DFT results

InSc4N5 (I4/m) (-0.75% biaxial strain in the (001) plane) was studied in PBE0, where its computed bandgap energy equals 2.7 eV.
Within r2SCAN meta-GGA, Sc<sub>8</sub>In (I4/mmm) is found to have a largest local spin moment inside an integration sphere of 0.41 Bohr magnetons and an E(best non-AM order) − E(best AM order) of -12 meV per magnetic atom.
In the lab, BaSe (Fm-3m) shows a static permittivity of 10.7. rock-salt BaSe was studied in r2SCAN and r2SCAN+rVV10, where its static k value equals 12.
Y<sub>5</sub>Ni<sub>2</sub>Se<sub>2</sub> (Cmce) was studied in r2SCAN meta-GGA, where its reflectivity at 450 nm equals 38 %, its reflectivity at 550 nm equals 41 %, its reflectivity at 633 nm equals 45 % and its reflectivity at 650 nm equals 45 %.
Within r2SCAN meta-GGA, the (112) face of LaZn<sub>2</sub>AlGe (P4/nmm) (outermost layer ZnGe, subsurface La<sub>2</sub>Zn<sub>2</sub>Al<sub>2</sub>) is found to have a mean tensile surface stress (τ<sub>11</sub> + τ<sub>22</sub>)/2 of 1.8 N/m.
Within r2SCAN meta-GGA, LaIr2P (P6222) is found to have a cell volume per atom of 19 A^3/atom.
Within r2SCAN+rVV10, a HfSSe/In2Se3-tet heterobilayer is found to have an interlayer binding energy of 13.0 meV/Å², an interlayer separation of 3.47 Å and an interface dipole (ID) of 0.0770 eV.
Gd₂USe₅ (Pnma, no. 62) was studied in r2SCAN meta-GGA, where its cell volume per atom equals 25 A^3/atom.